Simulation summary

Task: estimate the DFT-r2SCAN result for MgTiSe3 (R-3) (on the lattice of MgSiSe3).
Answer: wavenumber of the lowest-lying optical phonon at the Brillouin zone centre (negative if imaginary) 78.66 cm⁻¹

Q: What does PET-MAD-S 1.6 (machine-learned potential) give for InAl₅P₃N₃ (P3m1, #156)?
A: The wavenumber of the lowest-lying optical phonon at the Brillouin zone centre (negative if imaginary) is 52.44 cm⁻¹.

Q: What does DFT-r2SCAN give for InGa₂P₃ (Cmc2₁, #36)?
A: The wavenumber of the lowest-lying optical phonon at the Brillouin zone centre (negative if imaginary) is 55.72 cm⁻¹, the κ_l,avg (300 K) is 47.77 W/m-K and the direction-averaged lattice contribution to the thermal conductivity at 300 K with every element isotopically pure is 49.27 W/m-K.

Q: What does PET-MAD-S 1.6 (machine-learned potential) give for RhPSe (P2₁3, #198)?
A: The wavenumber of the lowest-lying optical phonon at the Brillouin zone centre (negative if imaginary) is 135.1 cm⁻¹, the κ_l,avg (300 K) is 36.56 W/m-K and the direction-averaged lattice contribution to the thermal conductivity at 300 K with every element isotopically pure is 38.34 W/m-K.

Task: estimate the PET-MAD-S 1.6 (machine-learned potential) result for Rb2AuBr7 (I4/mmm).
Answer: wavenumber of the lowest-lying optical phonon at the Brillouin zone centre (negative if imaginary) -27.53 cm⁻¹

Task: estimate the rev-vdW-DF2 result for 2H-MoTe₂ (at 2 GPa).
Answer: wavenumber of the lowest-lying optical phonon at the Brillouin zone centre (negative if imaginary) 31.77 cm⁻¹, κ_l,avg (300 K) 16.10 W/m-K, lattice thermal conductivity perpendicular to the c axis at 300 K 21.80 W/m-K, κ_L,c(300 K) 4.708 W/m-K and direction-averaged lattice contribution to the thermal conductivity at 300 K with every element isotopically pure 17.20 W/m-K
Experimentally, MoTe2 (P63/mmc) at ambient pressure has a thermal conductivity of 2.5 W/(m K) (single crystal, along c, 300 K, TDTR) and a thermal conductivity of 19 W/(m K) (single crystal, in the basal plane, 300 K, beam-offset TDTR).

Q: What does MACE-MPA-0 (machine-learned potential) give for cubic CsPbCl3 (Pm-3m) (-2% biaxial strain in the (001) plane)?
A: The wavenumber of the lowest-lying optical phonon at the Brillouin zone centre (negative if imaginary) is 13.96 cm⁻¹.

Q: What does DFT-PBEsol give for HfGe₃O₈ (C2/m, #12)?
A: The wavenumber of the lowest-lying optical phonon at the Brillouin zone centre (negative if imaginary) is 67.63 cm⁻¹, the κ_l,avg (300 K) is 10.30 W/m-K and the direction-averaged lattice contribution to the thermal conductivity at 300 K with every element isotopically pure is 10.46 W/m-K.

Task: estimate the HISS result for HfTa2 (P6/mmm).
Answer: wavenumber of the lowest-lying optical phonon at the Brillouin zone centre (negative if imaginary) -40.06 cm⁻¹

Q: What does DFT-r2SCAN give for SrCu₄P₂ (R3̄m, #166)?
A: The wavenumber of the lowest-lying optical phonon at the Brillouin zone centre (negative if imaginary) is 68.09 cm⁻¹.

Q: What does r²SCAN+D3(BJ) give for As₄Se₃ (R3̄m, #166)?
A: The wavenumber of the lowest-lying optical phonon at the Brillouin zone centre (negative if imaginary) is 24.26 cm⁻¹.

Q: What does r²SCAN+D4 give for LuLi₂GaS₄ (I4̄, #82)?
A: The wavenumber of the lowest-lying optical phonon at the Brillouin zone centre (negative if imaginary) is 90.65 cm⁻¹, the direction-averaged optical dielectric constant is 4.290, the mean long-wavelength refractive index is 2.071 and the Δn (n_e − n_o) is 0.051.

Q: What does DFT (LDA) give for alpha-Ti (-1% uniaxial strain along [11-20])?
A: The wavenumber of the lowest-lying optical phonon at the Brillouin zone centre (negative if imaginary) is 98.36 cm⁻¹.

Q: What does vdW-DF-C09 give for CaCu4In (F-43m)?
A: The wavenumber of the lowest-lying optical phonon at the Brillouin zone centre (negative if imaginary) is 109.7 cm⁻¹.

Q: What does DFT-r2SCAN give for Tl₃TaSe₄ (I4̄3m, #217)?
A: The wavenumber of the lowest-lying optical phonon at the Brillouin zone centre (negative if imaginary) is 27.81 cm⁻¹.

Q: What does r²SCAN+D4 give for Li₂MgZnN₂ (R3m, #160) (+3% shear strain between [11-20] and [1-100])?
A: The wavenumber of the lowest-lying optical phonon at the Brillouin zone centre (negative if imaginary) is 201.3 cm⁻¹, the direction-averaged optical dielectric constant is 5.278 and the mean long-wavelength refractive index is 2.297.